Simulation summary

* zinc-blende HgSe (F-43m), biaxial ε_∥ = +1%, (110) plane: hybrid DFT (HSE06) calculated E_g 0.00 eV [experiment: unstrained HgSe (F-43m): band gap = 0.0 eV (zero-gap material)]
* YZnPO (P4/nmm): hybrid DFT (HSE06) calculated E_g 2.03 eV
* Sc3AsP2 (P-3m1): DFT (r2SCAN) calculated E_g 0.00 eV
* Rb2AgF4 (I4/mmm): hybrid DFT (HSE06) calculated E_g 0.13 eV
* YbMgGe (Pnma): hybrid DFT (HSE06) calculated E_g 0.00 eV
* Ta2Al3 (Fdd2): DFT (r2SCAN) calculated E_g 0.00 eV
* U3NiRu2Al3 (P-62m): DFT (r2SCAN) calculated E_g 0.00 eV
* Hf2CrIr (P4/mmm): OFR2 calculated E_g 0.00 eV
* PbTiSe3 (Pm-3m): TASK calculated E_g 0.00 eV
* PbInIO6 (P312): hybrid DFT (HSE06) calculated E_g 3.06 eV
* delafossite YCuO2 (R-3m): DFT (r2SCAN) calculated E_g 2.96 eV [experiment: YCuO2 (phase not stated): optical gap = 3.5 eV]
* Cu3Sn (P6_3/mmc): hybrid DFT (HSE06) calculated E_g 0.00 eV [experiment: Cu3Sn (Cmcm): band gap = 0 eV (metallic, no gap)]